First-principles data

Calculations on CaHgO2 (R-3m, No. 166) with r²SCAN yield an axial strain εa (%) at a volume strain of 1% of 0.47 and a % change in c per 1% change in cell volume of 0.06.
With r2SCAN+rVV10, we obtain for SrGe2As2 (R-3m) a mean Bader charge on strontium atoms of 1.36 e, a mean Bader charge on germanium atoms of 0.36 e and a mean Bader charge on arsenic atoms of -1.04 e.
Calculations on amorphous SiCaOxNy (Si:Ca = 68:32, O:N = 46:54) with r2SCAN+rVV10 (remark: a learned potential made the glass) yield a harmonic lattice specific heat CV at 500 K of 0.909 J/g·K and a harmonic lattice specific heat CV at 600 K of 0.963 J/g·K.
Calculations on Sb17S27(010) surface (P1, No. 1) (Sb3S3-terminated, with 4 S beneath and, on the other side, Sb-terminated, with S and S beneath) with r2SCAN+rVV10 yield a γ_avg of 0.25 J/m² and an average isotropic surface stress (positive = tensile) of 0.1 N/m.
Calculations on CoRh2O4 (Fd-3m, No. 227) with PBEsol+DMFT at 600 K, paramagnetic yield a maximum instantaneous local moment along a single axis (DMFT) of 2.89 μ_B, a largest long-lived local moment along one axis in paramagnetic DMFT of 2.86 μ_B and a PM-phase electronic gap within DMFT of 2.2 eV.
With r²SCAN, we obtain for Zr6FeNi (Amm2, No. 38) an electron occupation of the 4d subshell per zirconium atom of 3.1, a mean energy of the filled zirconium 4d states measured from the Fermi level of -1.60 eV, an electron occupation of the 3d subshell per iron atom of 6.8, a mean energy of the filled iron 3d states measured from the Fermi level of -2.01 eV, an electron occupation of the 3d subshell per nickel atom of 8.8 and a mean energy of the filled nickel 3d states measured from the Fermi level of -2.59 eV.
Calculations on RbZnInCl6 (P312, No. 149) with PBEsol+D3 yield a stiffness matrix element C33 of 15.45 GPa, a stiffness matrix element C44 of 8.78 GPa, a Voigt-Reuss-Hill Poisson ratio ν_VRH of 0.339, a longitudinal wave velocity of the polycrystalline aggregate of 3.044 km/s, a transverse sound velocity vt of the polycrystalline aggregate of 1.502 km/s and a θD from the mean sound velocity of 164.8 K.
Calculations on Ba6Cu11F34 (P-1) with r²SCAN yield a shear modulus of 26.3 GPa, a Young's modulus of elasticity of 68.7 GPa, a Poisson coefficient of 0.31, a volumetric mass density of 5.21 g/cm³, a bulk modulus under hydrostatic loading of 57.5 GPa and a Ranganathan–Ostoja-Starzewski anisotropy index of 0.34.
With Meep, on r2SCAN+rVV10 with the gap of HSE06, we obtain for tetragonal Cu2CdGeSe4 a WGP extinction ratio at 365 nm of 12.4 dB and a WGP transmittance at 365 nm of 77 %.
Calculations on Zn2MnO3 (Cc, No. 9) (for T = 300 K) with r2SCAN+U yield a lattice thermal conductivity κL of 26 W/(m K), a lattice thermal conductivity κ_pure of isotopically pure material of 27 W/(m K), a lattice thermal conductivity at a crystallite size of 100 nm of 14 W/(m K), a lattice thermal diffusivity of 9.6 mm²/s, a constant-volume heat capacity of 2.72 MJ/(m³ K) and a Cv-weighted anharmonic phonon linewidth as % of frequency of 0.84.
Calculations on CaCo3C (Pm-3m, No. 221) with r²SCAN yield a volumetric mass density of 6.32 g/cm³, a formation energy ΔEcp relative to the most competing phases of 310 meV atom⁻¹, an E_coh of 4.56 eV atom⁻¹ and a total DOS at the Fermi energy of 0.41 per eV per atom.
Calculations on CaCrF6 (R-3, No. 148) with r2SCAN+U yield a bulk modulus B0 of 12 GPa.
Calculations on pyrochlore Nd2Zr2O7 with r²SCAN yield a mean on-site force constant Φii of Nd of 178 N/m, a mean on-site force constant Φii of Zr of 332 N/m and a mean on-site force constant Φii of O of 180 N/m.
Calculations on Sr3ZrSi2O9 (P21/c, No. 14) with r²SCAN yield a mean atomic volume of 14.4 Å³ per atom.
Calculations on TeBiI (P3m1, No. 156) with LDA yield a heat of formation of -0.52 eV atom⁻¹. Experimentally, it has a formation enthalpy of -82.58 kJ/mol (298 K, EMF data of Aliev and Babanly 2008).
Calculations on Na2GeI4 (I4/mmm, No. 139) with HSE yield a calculated electronic band gap of 1.08 eV.